Y5Ir2Ge in I4/mcm
functional: r2SCAN meta-GGA
enthalpy of formation: -0.81 eV per atom

MnPdNiGa in I-4m2, tetragonal
functional: PET-OMat-S (machine-learned potential)
enthalpy of formation: -0.36 eV per atom

Li2TaNbRu2Ge2 in P-4m2, tetragonal
functional: r2SCAN meta-GGA
enthalpy of formation: -0.47 eV per atom

V2WMo in Fm-3m, cubic
functional: r2SCAN meta-GGA
enthalpy of formation: -0.10 eV per atom

AgInGa4Te8 in C2
functional: r2SCAN+rVV10
enthalpy of formation: -0.37 eV per atom

ScNiGa3 in Pnma, orthorhombic
functional: r2SCAN meta-GGA
enthalpy of formation: -0.55 eV per atom

ScPdPt2 in P4/mmm
functional: r2SCAN meta-GGA
enthalpy of formation: -1.04 eV per atom

HfZrB in P2/m, monoclinic, superlattice with 1/1 periodicity
functional: MACE-MPA-0 (machine-learned potential)
enthalpy of formation: -0.49 eV per atom

C3H7O2N in P-1, triclinic
functional: r2SCAN+rVV10
enthalpy of formation: -0.50 eV per atom
measured: formation enthalpy = -517.1 kJ/mol, or -0.4123 eV/atom

Co5Rh16Ge7 in P4/mmm, tetragonal
functional: r2SCAN meta-GGA
enthalpy of formation: -0.30 eV per atom

DyIrGe2 in Immm
functional: r2SCAN+rVV10
enthalpy of formation: -0.90 eV per atom

Rb3LaSm2Te6 in C2/m
functional: r2SCAN+rVV10
enthalpy of formation: -1.69 eV per atom

Cr2Re in Fd-3m, cubic
functional: r2SCAN meta-GGA
enthalpy of formation: 0.19 eV per atom

Fe7RuO12 in P1, triclinic
functional: r2SCAN+U
enthalpy of formation: -1.60 eV per atom

GaBAsSb in P3m1, trigonal
functional: r2SCAN meta-GGA
enthalpy of formation: 0.15 eV per atom

Na2MnSnS4 in C2, monoclinic
functional: r2SCAN+rVV10
enthalpy of formation: -1.02 eV per atom